Computed values

Formula & Symmetry & observed & Functional & Bulk modulus [GPa] \\
\hline
PbSe & P63mc & PbSe (Fm-3m): bulk modulus = 54.1 GPa (298 K) & r2SCAN+rVV10 & 34.9 \\
TaV2Sb & Ama2 & - & DFT (r2SCAN) & 176 \\
Ba$_{8}$Ti$_{3}$Nb$_{4}$O$_{24}$ & #156 & - & DFT (r2SCAN) & 122 \\
SrMgSi$_{2}$P$_{4}$ & #82 & - & DFT (r2SCAN) & 50.8 \\
Zn$_{2}$V$_{2}$O$_{7}$ & #2 & Zn2V2O7 (C2/c): bulk modulus = 58 GPa (powder, synchrotron XRD under pressure) & DFT (r2SCAN) & 95.7 \\
Ti$_{3}$Te$_{5}$ & #2 & - & r2SCAN+rVV10 & 46.3 \\
C6H5N5 & Cc & - & r2SCAN+rVV10 & 16.6 \\
MgTiSiO$_{5}$ & #9 & - & DFT (r2SCAN) & 110 \\
Ga2SiS & I-42d & - & DFT (r2SCAN) & 68.9 \\
Ti2TaMn3 & P4/mmm & - & DFT (r2SCAN) & 135 \\